{"compound": "FeHg2KCl8", "space_group": "P-1", "method": "r²SCAN+U+rVV10", "electron effective mass m* [m_0]": 50.00}
{"compound": "Zn4TiSc5", "space_group": "P4/mmm", "method": "r2SCAN meta-GGA", "first-neighbor distance r(Sc–Zn) [angstrom]": 2.87, "first-neighbor distance r(Sc–Ti) [angstrom]": 3.06}
{"compound": "SnAg2TlCl8", "space_group": "P-1", "system": "119Sn Mössbauer spectrum", "method": "r²SCAN+rVV10", "Sn isomer shift relative to CaSnO3 or SnO2 [mm/s]": 0.82, "ΔEQ(Sn) [mm/s]": -0.10, "main component Vzz of the EFG tensor at Sn [×10²¹ V/m²]": 1.03, "asymmetry parameter of the electric field gradient at Sn": 0.95}
{"compound": "GaCa4Si3", "space_group": "Pmm2", "method": "r2SCAN meta-GGA", "absorptive part ε2 of the interband dielectric function averaged from 800 to 2500 nm": 8.0}
{"compound": "Ce3Si2S8Cl", "space_group": "C2/c", "method": "r2SCAN meta-GGA", "atomic volume [Å³/atom]": 23.8, "observed": "volume = 23.35 Å³/atom (diffraction)"}
{"compound": "InCo6Zr12", "space_group": "Im-3", "method": "r2SCAN meta-GGA", "main component Vzz of the EFG tensor at Zr [×10²¹ V/m²]": -5.67, "asymmetry parameter of the electric field gradient at Zr": 0.11, "modulus of the zirconium nuclear quadrupole coupling e²Qq/h [MHz]": 24.2, "Zr NQR frequency ν_NQR (highest line) [MHz]": 7.23, "main component Vzz of the EFG tensor at Co [×10²¹ V/m²]": -6.63, "asymmetry parameter of the electric field gradient at Co": 0.91}
{"compound": "Ba2La4CuPtO10", "space_group": "Cmmm", "method": "HSE06 hybrid DFT", "theoretical minimum direct band gap [eV]": 3.31, "ρ [g cm⁻³]": 7.47, "E_compound − E_competing phases [meV/atom]": 6}
{"compound": "HfSr2O4", "space_group": "Pbam", "method": "HSE06 hybrid DFT", "theoretical electronic band gap [eV]": 5.00}
{"compound": "CuAg8", "system": "thin film exposing the (001) face, about 11 Å thick ({311} on the underlying cubic axes), with Hg for the outermost Ag", "method": "DFT (PBEsol)", "remark": "doubtful", "work function Φ [eV]": 4.37}
{"compound": "Co6Fe5Si", "space_group": "Immm", "method": "PBEsol+DMFT at 600 K with a fixed double counting", "magnetic-ion character at the poorer band edge in DMFT, set to 0 if gapless or if a wide band determines the gap [%]": 0.00}
{"compound": "TcReO6", "space_group": "Fm-3m", "method": "r2SCAN meta-GGA", "ε1 at 633 nm": 0.35, "Im(ε) at 633 nm": 0.72}
{"compound": "Al2Cu2PdCoHf2", "space_group": "P-4m2", "method": "r2SCAN meta-GGA", "E_form [eV/atom]": -0.51}
{"compound": "CrNbTi", "space_group": "Imma", "method": "r2SCAN meta-GGA", "modulus of rigidity [GPa]": 44.2, "modulus of elasticity [GPa]": 118, "negative ratio of transverse to axial strain": 0.33, "ρ [g cm⁻³]": 6.49, "incompressibility K [GPa]": 116, "elastic anisotropy (universal index)": 0.38}
{"compound": "ZnAg3", "space_group": "I4/mmm", "method": "r2SCAN meta-GGA", "average net Bader charge per Ag atom [e]": -0.11, "average net Bader charge per Zn atom [e]": 0.33}
{"compound": "TiNpCaO6", "space_group": "P-31c", "method": "r2SCAN meta-GGA", "net spin moment [Bohr magnetons per atom]": 0.11}
{"compound": "In3ZnNi12", "space_group": "P4/mmm", "method": "r2SCAN meta-GGA", "theoretical electronic band gap [eV]": 0.00}